Computed values

Cu2Cr2O7 (Fdd2, #43) | r²SCAN+U | density: 4.25 g/cc
La12Co5Al (C2/m) | r2SCAN | density: 6.59 g/cc
NaCaLa6Al12Th8Si12O20 (R-3m) | r2SCAN | density: 5.70 g/cc | formation energy ΔE_cp relative to the most competing phases: 60 meV atom⁻¹ | E_coh: 6.09 eV atom⁻¹ | density of states at the Fermi level: 0.05 per eV per atom
B28C3 (P1, #1) | SCAN | density: 2.53 g/cc
BaMoS3 (Pnma, #62), NM calculation | r2SCAN | density: 4.67 g/cc | E_coh: 4.67 eV atom⁻¹ | density of states at the Fermi level: 0.845 per eV per atom
NiPd2P4S2 (P21/c) | r²SCAN+rVV10 | density: 5.00 g/cc | formation energy ΔE_cp relative to the most competing phases: 23 meV atom⁻¹ | E_coh: 4.26 eV atom⁻¹
HgGaGeSi4As3 (P1, #1) | r²SCAN+rVV10 | density: 5.08 g/cc | formation energy ΔE_cp relative to the most competing phases: 83 meV atom⁻¹ | E_coh: 3.68 eV atom⁻¹
Ce3B2N4 (Immm, #71) | r2SCAN | density: 7.10 g/cc [measured: density 6.86 g/cm³ (orthorhombic, single crystal, calculated from X-ray cell)]
Sr3V2MoGe3 (Pmmn, #59) | r2SCAN | density: 5.05 g/cc | formation energy ΔE_cp relative to the most competing phases: 173 meV atom⁻¹ | E_coh: 3.92 eV atom⁻¹
Si0.95Zr0.05O0.068N1.288 glass | r²SCAN+rVV10 (remark: a learned potential made the glass) | density: 3.19 g/cc
Sc2B3N5 (P2_1, #4) | r2SCAN | density: 3.26 g/cc | formation energy ΔE_cp relative to the most competing phases: 137 meV atom⁻¹ | E_coh: 6.62 eV atom⁻¹
Zr4SbN3 (P6_3/mmc, #194) | r2SCAN | density: 7.52 g/cc | E_coh: 6.51 eV atom⁻¹ | density of states at the Fermi level: 0.411 per eV per atom
In2SnO4 (P2_1/c, #14) | r²SCAN+rVV10 | density: 6.76 g/cc | formation energy ΔE_cp relative to the most competing phases: 57 meV atom⁻¹ | E_coh: 4.60 eV atom⁻¹
Ge17As18Sb9Se56 glass | r²SCAN+rVV10 (remark: a learned potential made the glass) | density: 4.559 g/cc | Young's modulus: 18.370 GPa | mean coordination number (MCN): 2.627 | mean nearest-neighbour bond distance: 2.460 angstrom | formation energy E_f: -0.128 eV atom⁻¹
ordered MoGe0.25Si1.75 (Pmm2, #25) | r2SCAN | density: 6.661 g/cc | mean distance to the closest neighbouring atom: 2.585 angstrom | lattice parameter a: 3.217 angstrom | lattice parameter b: 6.437 angstrom | cell length c: 7.862 angstrom | mean distance d_avg of the 10 nearest atoms from the Mo site: 2.621 angstrom
Ru2Cu3 (P-3m1, #164) | r2SCAN | density: 10.41 g/cc | formation energy ΔE_cp relative to the most competing phases: 40 meV atom⁻¹ | E_coh: 4.81 eV atom⁻¹ | density of states at the Fermi level: 0.48 per eV per atom
amorphous In58Ga19W12Zn11 oxide | r²SCAN+rVV10 (remark: a learned potential made the glass) | density: 6.540 g/cc | Young's modulus: 97.991 GPa | mean coordination of the cations: 5.284 | mean nearest-neighbour bond distance: 2.066 angstrom | formation energy E_f: -1.893 eV atom⁻¹
CuGa3As2Te2 (P-4m2) | r2SCAN | density: 5.64 g/cc | formation energy ΔE_cp relative to the most competing phases: 16 meV atom⁻¹ | E_coh: 3.21 eV atom⁻¹
Co2Al (P4/mmm, #123) | r2SCAN | density: 7.06 g/cc | formation energy ΔE_cp relative to the most competing phases: 40 meV atom⁻¹ | E_coh: 4.67 eV atom⁻¹ | density of states at the Fermi level: 0.54 per eV per atom
Ti2IrRh3Sn2 (C222, #21) | r2SCAN | density: 11.12 g/cc | mean distance to the closest neighbouring atom: 2.742 angstrom | lattice parameter a: 5.819 angstrom | lattice parameter b: 7.356 angstrom | cell length c: 5.819 angstrom | average distance d_avg from Rh to the 12 nearest atoms: 2.810 angstrom
83.6SiO2·5.8Al2O3·10.6MgO glass | r²SCAN+rVV10 (remark: a learned potential made the glass) | density: 2.380 g/cc | Young's modulus: 80.284 GPa | mean coordination of the cations: 4.089 | mean nearest-neighbour bond distance: 1.683 angstrom | formation energy E_f: -2.984 eV atom⁻¹
CoPb (P4/nmm, #129) | r2SCAN | density: 10.53 g/cc | formation energy ΔE_cp relative to the most competing phases: 49 meV atom⁻¹ | E_coh: 3.72 eV atom⁻¹ | density of states at the Fermi level: 0.58 per eV per atom
CsH5P2O6 (C2/c) | r2SCAN | density: 2.62 g/cc
HgTiO3 (R3c, #161) | r²SCAN+rVV10 | density: 8.64 g/cc | formation energy ΔE_cp relative to the most competing phases: 50 meV atom⁻¹ | E_coh: 5.00 eV atom⁻¹
NiPt5 (P-62m, #189) | r2SCAN | density: 19.3 g/cc
BaCu2GeS4 (P3_121, #152) | r2SCAN | density: 4.47 g/cc | formation energy ΔE_cp relative to the most competing phases: -3 meV atom⁻¹ | E_coh: 4.16 eV atom⁻¹ [measured: BaCu2GeS4 (trigonal): density 4.43 g/cm³ (from lattice parameters, X-ray)]
37.4ZrO2·7La2O3·55.6TeO2 glass | r²SCAN+rVV10 (remark: a learned potential made the glass) | density: 5.469 g/cc | Young's modulus: 60.938 GPa | mean coordination of the cations: 5.234 | mean nearest-neighbour bond distance: 2.126 angstrom | formation energy E_f: -2.328 eV atom⁻¹
Zn3O2Te (P1) | r²SCAN+rVV10 | density: 5.65 g/cc | formation energy ΔE_cp relative to the most competing phases: 71 meV atom⁻¹ | E_coh: 3.43 eV atom⁻¹ | density of states at the Fermi level: 0.09 per eV per atom
Si30Te70 glass | r²SCAN+rVV10 (remark: a learned potential made the glass) | density: 4.460 g/cc | Young's modulus: 16.438 GPa | mean coordination number (MCN): 2.643 | mean nearest-neighbour bond distance: 2.562 angstrom | formation energy E_f: 0.021 eV atom⁻¹
CsLiMgTe2 (I-4m2, #119) | r2SCAN | density: 4.085 g/cc | mean distance to the closest neighbouring atom: 3.062 angstrom | lattice parameter a: 4.650 angstrom | cell length c: 15.76 angstrom | mean distance d_avg of the 8 nearest atoms from the Cs site: 4.042 angstrom
ZnSb2O6 (P-31m, #162) | PBEsol | density: 6.389 g/cc | mean distance to the closest neighbouring atom: 2.023 angstrom | lattice parameter a: 5.204 angstrom | cell length c: 4.487 angstrom | mean distance d_avg of the 6 nearest atoms from the Zn site: 2.166 angstrom [measured: a = 5.114, c = 4.568 Å (powder XRD); ZnSb2O6 (tetragonal, C4 type, P42/mnm): density 6.75 g/cm³]
Y8Ir8Si4N (P-1, #2), NM calculation | r2SCAN | density: 9.63 g/cc | E_coh: 6.39 eV atom⁻¹ | density of states at the Fermi level: 0.512 per eV per atom